Calculated properties

Experimentally, Cs2SnCl6 (Fm-3m) has a volume of 30.78 Å³/atom (diffraction). According to r2SCAN meta-GGA, vacancy-ordered double perovskite Cs2SnCl6 has a volume per atom of 31.8 Å³ per atom.

According to r2SCAN+rVV10, YPoSe in Immm has a volume per atom of 29.2 Å³ per atom.

At the DFT (PBEsol) level, InBPSb in R3m, rhombohedral (+1.5% equibiaxial strain in (0001)) shows a volume per atom of 22.0 Å³ per atom.

At the DFT (PBE) level, WMo2Pt intermetallic in P4/mmm, tetragonal shows a volume per atom of 15.6 Å³ per atom.

When ZnGeN2 (Pna21) is measured, the volume is 11.40 Å³/atom (diffraction). According to PBE+U, ZnGeN2 in R-3m, rhombohedral has a volume per atom of 9.7 Å³ per atom.

According to DFT (PBE), Ca4LaAs3 in I4/mcm has a volume per atom of 27.9 Å³ per atom.

Experimentally, KZnP (P63/mmc) has a volume of 24.48 Å³/atom (diffraction). At the r2SCAN meta-GGA level, the potassium zinc phosphide KZnP in P6_3/mmc, hexagonal shows a volume per atom of 24.2 Å³ per atom.

When Nb3Sb (Pm-3n) is measured, the volume is 18.19 Å³/atom (diffraction). At the r2SCAN meta-GGA level, Cr3Si-type Nb3Sb shows a volume per atom of 18.4 Å³ per atom.